First-principles data

We ran r2SCAN+U on GaFeLa2O6 [P2_1/c, no. 14] (absolute temperature 600 K) and found that its phononic part of the thermal conductivity for heat flow along the crystallographic a axis is 2.9 W/m-K, its lattice thermal conductivity along the b axis is 2.5 W/m-K and its κ_ph ∥ c is 2.6 W/m-K.
We ran r2SCAN on FeOSe [P21/c] (at 300 K) and found that its lattice heat conductivity is 2.2 W/m-K, its isotopically pure κ_ph is 2.2 W/m-K, its lattice thermal conductivity at a crystallite size of 100 nm is 1.7 W/m-K, its phonon thermal diffusivity is 0.82 mm²/s, its C_V is 2.64 MJ/(m³ K) and its anharmonic phonon linewidth as a percentage of phonon frequency (weighted by heat capacity) is 6.3.
We ran r2SCAN+rVV10 on Sr2P2Se6 [P2_1/c, no. 14] (absolute temperature 300 K) and found that its lattice heat conductivity is 1.3 W/m-K, its isotopically pure κ_ph is 1.3 W/m-K, its lattice thermal conductivity at a crystallite size of 100 nm is 0.99 W/m-K, its phonon thermal diffusivity is 0.94 mm²/s, its C_V is 1.42 MJ/(m³ K) and its anharmonic phonon linewidth as a percentage of phonon frequency (weighted by heat capacity) is 1.8.
We ran r2SCAN on NaLiNb2O4 [P-3m1] (at 300 K) and found that its phononic part of the thermal conductivity for heat flow along the crystallographic a axis is 27 W/m-K, its lattice thermal conductivity along the b axis is 27 W/m-K and its κ_ph ∥ c is 5.0 W/m-K.
When ScLaTe3 [Pnma, no. 62] (absolute temperature 300 K) is calculated with r2SCAN+rVV10, the lattice heat conductivity is 1.2 W/m-K, the isotopically pure κ_ph is 1.2 W/m-K, the lattice thermal conductivity at a crystallite size of 100 nm is 0.94 W/m-K, the phonon thermal diffusivity is 0.93 mm²/s, the C_V is 1.27 MJ/(m³ K) and the anharmonic phonon linewidth as a percentage of phonon frequency (weighted by heat capacity) is 2.0.
We ran r2SCAN+U on Sn2FeMgO6 [P1, no. 1] (absolute temperature 600 K) and found that its phononic part of the thermal conductivity for heat flow along the crystallographic a axis is 4.6 W/m-K, its lattice thermal conductivity along the b axis is 4.5 W/m-K and its κ_ph ∥ c is 4.0 W/m-K.
When ZnIn2Se4 [I-4] (at 600 K) is calculated with r2SCAN+rVV10, the lattice heat conductivity is 2.3 W/m-K, the isotopically pure κ_ph is 2.3 W/m-K, the lattice thermal conductivity at a crystallite size of 100 nm is 1.6 W/m-K, the phonon thermal diffusivity is 1.5 mm²/s, the C_V is 1.53 MJ/(m³ K) and the anharmonic phonon linewidth as a percentage of phonon frequency (weighted by heat capacity) is 2.3.
When ZnS [P3m1] (at 600 K) is calculated with r2SCAN, the lattice heat conductivity is 12 W/m-K, the isotopically pure κ_ph is 13 W/m-K, the lattice thermal conductivity at a crystallite size of 100 nm is 5.7 W/m-K, the phonon thermal diffusivity is 6.0 mm²/s, the C_V is 2.06 MJ/(m³ K) and the anharmonic phonon linewidth as a percentage of phonon frequency (weighted by heat capacity) is 4.1.
We ran r2SCAN on ScGaO3 [P63cm] (at 300 K) and found that its lattice heat conductivity is 13 W/m-K, its isotopically pure κ_ph is 13 W/m-K, its lattice thermal conductivity at a crystallite size of 100 nm is 7.5 W/m-K, its phonon thermal diffusivity is 4.5 mm²/s, its C_V is 2.86 MJ/(m³ K) and its anharmonic phonon linewidth as a percentage of phonon frequency (weighted by heat capacity) is 1.7.
When BiZnCa2As [P2_1/m, no. 11] (absolute temperature 300 K) is calculated with r2SCAN+rVV10, the phononic part of the thermal conductivity for heat flow along the crystallographic a axis is 1.3 W/m-K, the lattice thermal conductivity along the b axis is 2.5 W/m-K and the κ_ph ∥ c is 0.89 W/m-K.
We ran r2SCAN+rVV10 on CuLaTe2 [P2_1/c, no. 14] (absolute temperature 300 K) and found that its phononic part of the thermal conductivity for heat flow along the crystallographic a axis is 1.2 W/m-K, its lattice thermal conductivity along the b axis is 2.0 W/m-K and its κ_ph ∥ c is 1.3 W/m-K.
As measured, LiIO3 (P63) has a thermal conductivity of 0.65 W/(m K) (along c, 298 K). We ran r2SCAN on alpha-LiIO3 (absolute temperature 300 K) and found that its lattice heat conductivity is 2.3 W/m-K, its isotopically pure κ_ph is 2.3 W/m-K, its lattice thermal conductivity at a crystallite size of 100 nm is 2.0 W/m-K, its phonon thermal diffusivity is 0.96 mm²/s, its C_V is 2.39 MJ/(m³ K) and its anharmonic phonon linewidth as a percentage of phonon frequency (weighted by heat capacity) is 5.4.
When ReMgBa2N4 [P2_1/m, no. 11] (absolute temperature 300 K) is calculated with r2SCAN (remark: metallic, and in good metals electrons carry most of the heat; the lattice part leaves out scattering by electrons, so may be too high), the lattice heat conductivity is 4.7 W/m-K, the isotopically pure κ_ph is 4.7 W/m-K, the lattice thermal conductivity at a crystallite size of 100 nm is 2.8 W/m-K, the phonon thermal diffusivity is 2.4 mm²/s, the C_V is 1.97 MJ/(m³ K) and the anharmonic phonon linewidth as a percentage of phonon frequency (weighted by heat capacity) is 1.8.
When ZrMnSe4 [C2/m, no. 12] (absolute temperature 300 K) is calculated with r2SCAN+rVV10 (remark: metallic, and in good metals electrons carry most of the heat; the lattice part leaves out scattering by electrons, so may be too high), the phononic part of the thermal conductivity for heat flow along the crystallographic a axis is 1.9 W/m-K, the lattice thermal conductivity along the b axis is 7.1 W/m-K and the κ_ph ∥ c is 4.4 W/m-K.
We ran r2SCAN on beta-SnB4O7 (absolute temperature 300 K) and found that its phononic part of the thermal conductivity for heat flow along the crystallographic a axis is 4.2 W/m-K, its lattice thermal conductivity along the b axis is 8.3 W/m-K and its κ_ph ∥ c is 7.8 W/m-K.
We ran r2SCAN on Ba3Al4O9 [P-1] (at 300 K) and found that its lattice heat conductivity is 2.6 W/m-K, its isotopically pure κ_ph is 2.6 W/m-K, its lattice thermal conductivity at a crystallite size of 100 nm is 1.8 W/m-K, its phonon thermal diffusivity is 1.4 mm²/s, its C_V is 1.91 MJ/(m³ K) and its anharmonic phonon linewidth as a percentage of phonon frequency (weighted by heat capacity) is 2.0.
We ran r2SCAN on stannite CoCu2SiS4 (absolute temperature 300 K) and found that its lattice heat conductivity is 9.4 W/m-K, its isotopically pure κ_ph is 9.5 W/m-K, its lattice thermal conductivity at a crystallite size of 100 nm is 3.9 W/m-K, its phonon thermal diffusivity is 4.6 mm²/s, its C_V is 2.06 MJ/(m³ K) and its anharmonic phonon linewidth as a percentage of phonon frequency (weighted by heat capacity) is 2.0.
We ran r2SCAN+rVV10 on SnAg2BaSe2S2 [C2, no. 5] (absolute temperature 300 K) and found that its lattice heat conductivity is 0.58 W/m-K, its isotopically pure κ_ph is 0.59 W/m-K, its lattice thermal conductivity at a crystallite size of 100 nm is 0.50 W/m-K, its phonon thermal diffusivity is 0.39 mm²/s, its C_V is 1.50 MJ/(m³ K) and its anharmonic phonon linewidth as a percentage of phonon frequency (weighted by heat capacity) is 6.3.
When Al2GeSe [I-42d] (at 300 K) is calculated with r2SCAN, the phononic part of the thermal conductivity for heat flow along the crystallographic a axis is 23 W/m-K, the lattice thermal conductivity along the b axis is 23 W/m-K and the κ_ph ∥ c is 22 W/m-K.
We ran r2SCAN+U on MoY3O6 [R-3, no. 148] (absolute temperature 300 K) and found that its phononic part of the thermal conductivity for heat flow along the crystallographic a axis is 16 W/m-K, its lattice thermal conductivity along the b axis is 16 W/m-K and its κ_ph ∥ c is 14 W/m-K.
We ran r2SCAN+rVV10 on CuRbCl3 [C2/c, no. 15] (absolute temperature 300 K) and found that its phononic part of the thermal conductivity for heat flow along the crystallographic a axis is 0.55 W/m-K, its lattice thermal conductivity along the b axis is 0.47 W/m-K and its κ_ph ∥ c is 0.73 W/m-K.
We ran r2SCAN on KPdZrF7 [Pnna] (at 300 K) and found that its lattice heat conductivity is 0.95 W/m-K, its isotopically pure κ_ph is 0.96 W/m-K, its lattice thermal conductivity at a crystallite size of 100 nm is 0.92 W/m-K, its phonon thermal diffusivity is 0.38 mm²/s, its C_V is 2.48 MJ/(m³ K) and its anharmonic phonon linewidth as a percentage of phonon frequency (weighted by heat capacity) is 7.1.
We ran r2SCAN on VLi3O4 [Pnma, no. 62] (absolute temperature 300 K) and found that its phononic part of the thermal conductivity for heat flow along the crystallographic a axis is 10 W/m-K, its lattice thermal conductivity along the b axis is 14 W/m-K and its κ_ph ∥ c is 13 W/m-K.
We ran r2SCAN+rVV10 on Mo3VSe8 [P-6m2, no. 187] (absolute temperature 300 K) and found that its lattice heat conductivity is 29 W/m-K, its isotopically pure κ_ph is 31 W/m-K, its lattice thermal conductivity at a crystallite size of 100 nm is 14 W/m-K, its phonon thermal diffusivity is 16 mm²/s, its C_V is 1.84 MJ/(m³ K) and its anharmonic phonon linewidth as a percentage of phonon frequency (weighted by heat capacity) is 0.44.